* B2 Ga1 P3 in I-4m2: MS2 hole eff. mass (directional harmonic avg.) 0.289 m_e
* wurtzite CdS in P63mc, at p = 1.5 GPa: GGA-PBEsol (remark: without LO-TO splitting) maximum zone-center phonon frequency (no LO-TO splitting) 307 cm⁻¹ [measured: CdS (F-43m): highest zone-centre phonon = 246 cm⁻¹ (film, 4.1 nm, 100 K, in situ resonant Raman)]
* CuSbTe2 in P3m1: r²SCAN clamped-ion permittivity ε_∞ computed with the r2SCAN functional 32.55
* Au2 Ba1 Sb2 Sr1 in P-6m2: anisotropic Eliashberg theory in PBEsol, with spin-orbit coupling T_c (anisotropic Eliashberg + SOC) 0.0 K
* beta-Sn in I41/amd, +2.4% biaxial strain in the (001) plane, other dimensions held: GGA-PBE computed energy gap 0.00 eV [measured: unstrained Sn (I41/amd): band gap = 0 eV (a metal, no gap)]
* La2 P1 Te1 in P4/mmm: rSCAN (remark: doubtful) DOS within ~0.4 eV of E_F 0.394 states/eV per atom
* Au4 Hf1 in I4/m: r²SCAN mean atomic volume 17.8 A^3/atom
* Rh2 Ta1 V1 in P4/mmm: GGA-PBEsol enthalpy of formation -0.42 eV atom⁻¹
* Bi1 Cl3 F2 Rb2 in Pm: r2SCAN+rVV10 enthalpy of formation -2.23 eV atom⁻¹
* As1 S1 Th1 in P4/nmm: r2SCAN+rVV10 hyperbolic bandwidth 1.05 eV, C* 12, L* value 64, CIELAB red–green component 11, b* component in CIE L*a*b* color space 5, smallest principal value of ħω_p 1.52 eV
* S1 Se1 W1 in R3m, 2D sheet, 4-layer: PET-OMat-S+D3(BJ) (machine-learned potential) cleaving energy 0.57 J/m2
* KCr4O8 in I4/m: r²SCAN mass density 4.47 g/cc, energy relative to competing phases -2 meV per atom, crystal binding energy relative to isolated atoms 5.16 eV atom⁻¹, electronic DOS g(E_F) 0.24 per eV per atom
* F8 Mo1 Tl1 in I-4m2: r2SCAN+U (remark: the magnetic order is undecided) maximum local magnetic moment 0.59 μ_B, spontaneous magnetization 0.09 T, energy by which FM order is favored over the best competing order -0.3 meV per magnetic atom
* Cs1 Rh3 Se5 in C2/m: HSE computed smallest valence-to-conduction band separation at the same k-point 1.19 eV
* In2 Zn1 in I4/mcm, ε_[001] = +2.4%, uniaxial: GGA-PBE computed energy gap 0.00 eV
* CeP5O14 in P1: r²SCAN enthalpy of formation -2.52 eV atom⁻¹
* Ga1 Lu3 O6 in Cmc21: r²SCAN net magnetic moment μ 0.00 μ_B/atom
* Ca1 Pb1 Sr1 in Pnma: HSE computed smallest valence-to-conduction band separation at the same k-point 0.63 eV, mass density 5.15 g/cc
* α-Li2O, under biaxial strain of -1% in the (001) plane: PET-OMAD-S (machine-learned potential) directionally averaged lattice thermal conductivity κ_L at 300 K 20.90 W/m·K, κ_L (⊥ c, 300 K) 20.55 W/m·K, lattice thermal conductivity in the c direction at 300 K 21.62 W/m·K, directionally averaged lattice thermal conductivity at 300 K without isotope scattering 21.59 W/m·K
* alpha-SnO in P4/nmm, sheet, 5 layers: r2SCAN+rVV10 cleaving energy 0.53 J/m2
* beta-K2Te2: r2SCAN+rVV10 with independent particles and HSE06's gap, where absorption reaches 1 per μm photon energy at which the absorption coefficient reaches 1 μm⁻¹ 1.49 eV
* Cu1 O1 Rb1 in Cmcm: GGA-PBE mean atomic volume 24.7 A^3/atom [measured: Cu1 O1 Rb1 (I4/m): volume = 22.12 Å³/atom (diffraction)]
* B2 Eu1 Ir2 in Fddd: r²SCAN net magnetic moment μ 1.37 μ_B/atom
* LiY2CBi in P4/mmm: r²SCAN mean atomic volume 21.3 A^3/atom
* In1 Lu1 O3 in R-3c: GGA-PBEsol lowest zone-center optical phonon frequency (negative if imaginary) -144.4 cm⁻¹
* Cs2 F6 Mn1 Zn1 in Fm-3m: r²SCAN maximum local magnetic moment 4.30 μ_B, spontaneous magnetization 0.00 T, energy by which FM order is favored over the best competing order -3 meV per magnetic atom
* Cr1 Na1 O6 S1 in P21/m: r2SCAN+U mass density 3.27 g/cc
* antifluorite Mg2Ge, at p = 3 GPa: GGA-PBE incompressibility 63 GPa [measured: Mg2Ge (Fm-3m) at ambient pressure: bulk modulus = 54.6 GPa (Voigt average from measured stiffnesses)]
* 4H-SiC, under biaxial strain of +1.5% in the (0001) plane: GW (G0W0 from PBEsol) computed energy gap 3.01 eV [measured: unstrained SiC (4H, P63mc): band gap = 3.2 eV (indirect)]
* Li2 O6 Ta1 V1 in C2/m, constrained to the Li2TaNbO6 lattice: GGA-PBE computed energy gap 1.66 eV
* thortveitite (Sc2Si2O7) in C2/m, (110) surface, 5.1 Å film: GGA-PBEsol valence band maximum below the vacuum level 6.99 eV
* Cl6 Li3 Tl1 in C2/m: r2SCAN, of the electrons alone, at long wavelengths birefringence 0.108, real part of the refractive index 1.852